Calculated properties

r2SCAN+rVV10 with HSE06 band edges predicts that SrHCl (001) on rhombohedral MoS$_2$ (0001) has a valence-band offset (SrHCl minus MoS$_2$) of -1.36 eV and a conduction-band offset (SrHCl minus MoS$_2$) of 2.27 eV.

r²SCAN predicts that ω-tungsten diboride has a bulk modulus B of 337 GPa. Measurements on WB2 (P63/mmc) find a bulk modulus of 349 GPa (powder, ultrasonic).

GGA-PBEsol gives orthorhombic dicalcium stannide (remark: doubtful: it relaxed to a cell whose proportions differ from the given one's by over 8%) a mean atomic volume of 30 Å^3/atom.

r2SCAN+rVV10 gives SnNS3 (R-3) a D(E) averaged from about 0.2 eV below to about 0.2 eV above E$_F$ of 0.223 states/eV per atom.

r²SCAN gives Ca$_2$NbO$_4$Br (Pbcm) a magnetic moment of 0.0 μ_B/atom.

PET-OMat-S (machine-learned potential) predicts that Ir$_3$Fe (Cmcm) (biaxially strained by -1% in the (001) plane) has an E$_{strained}$ − E$_{unstrained}$ of 4.251 meV/atom and an average in-plane normal stress (+ tensile, − compressive) of -4.561 GPa.

r2SCAN + SOC predicts that C$_7$H$_9$NO$_6$S (P$\bar{1}$) has a spin-orbit-induced spin splitting in the valence band of 0.00 meV, a valence-band linear Rashba/Dresselhaus spin-splitting coefficient of 0.00 eV Å, a CB spin splitting of 0.00 meV and a conduction-band spin-splitting constant α of 0.00 eV Å.

GGA-PBEsol predicts that Mo2Ge3 (C2/m) has a mean atomic volume of 15 Å^3/atom.

r²SCAN gives Sc$_2$ZrSn (P4/mmm) an unscreened Drude ħω_p of 3.56 eV, a minimum unscreened plasma energy over polarizations of 3.40 eV, a lowest plasmon frequency of 14.78 eV, a solar absorptance of an opaque sample of 45 %, a daylight transmission at 10 nm thickness of 31 % and a hyperbolic bandwidth of 0.00 eV.

HSE06, on the structure from r2SCAN, of the electrons alone, at long wavelengths predicts that Hf$_3$GeO$_8$ (I$\bar{4}$2m) has a HSE06 birefringence of 0.067 and a HSE06 refractive index of 2.067.

r2SCAN+rVV10 with HSE06 band edges predicts that Pa-3 PtAs2(110) on I4/mmm Bi2O2Se(103) has a valence-band offset (PtAs$_2$ minus Bi$_2$O$_2$Se) of 0.499 eV and a conduction-band offset (PtAs$_2$ minus Bi$_2$O$_2$Se) of 0.266 eV.

HSE gives As on Ge's site in Sr3GeO (Pnma) a trap level E$_t$ − E$_v$ (0/+1) of 0.73 eV and a trap depth E$_c$ − E$_t$ (0/+1) of 0.00 eV.

r²SCAN gives Sr$_2$Ni$_{15}$Cu$_2$ (R$\bar{3}$m) a resistivity–mean free path product along the worst axis of 15.6 ×10⁻¹⁶ Ω m² and a degree of transport spin polarisation of 54 %.

HSE gives Nb$_3$GaN (Cmcm) a D(E) averaged from about 0.4 eV below to about 0.4 eV above E$_F$ of 0.368 states/eV per atom.

r2SCAN+rVV10 with HSE06 band edges gives P41212 Ti5Si4(101) on I4/mmm Ba2HfS4(001), fit 2 (remark: this method failed a lab check: a barrier's change between two metals on one substrate) a φ$_{Bn}$ of -1.07 eV and a φ$_{Bp}$ of 2.70 eV.

GGA-PBEsol predicts that a sheet of ScSb3Se4Te2 (remark: doubtful) has a conduction band minimum below the vacuum level of 4.8 eV.

GGA-PBEsol gives W$_2$Si (100) (Fddd) a work function Φ of 4.6 eV.

r²SCAN gives Ba$_2$RhPd$_3$As$_4$ (P$\bar{4}$m2) a N(E$_F$) of 0.57 per eV per atom.

r²SCAN gives B2 thorium monoselenide a bulk modulus B of 100 GPa. Experimentally, ThSe (Pm-3m) has a bulk modulus of 149 GPa (8-coordinate, high-pressure phase).

r²SCAN gives β-Ga$_2$O$_3$ (100) covered by Zr$_2$Ga an energy per unit interface area of -2.95 J/m^2.

r²SCAN gives the 119Sn Mössbauer parameters of kesterite-type copper magnesium tin selenide an isomeric shift of Sn referred to CaSnO$_3$ or SnO$_2$ of 1.89 mm/s, a QS(Sn) of 0.01 mm/s, a V$_{zz}$ at the Sn nucleus of -0.104 ×10²¹ V/m² and an electric field gradient asymmetry η at the tin nucleus of 0.00.

r2SCAN+rVV10 gives Sr2CaAg (P4mm) a mean atomic volume of 38 Å^3/atom.

r²SCAN gives Mg$_4$Pt$_3$Au (P4/mmm) a N(E$_F$) of 0.22 per eV per atom.

r²SCAN gives BaP$_2$TeS$_8$ (R$\bar{3}$) a sulfur 3p occupation number per atom of 4.6 and a centroid of the occupied S 3p PDOS (E$_{VBM}$ = 0) of -2.35 eV.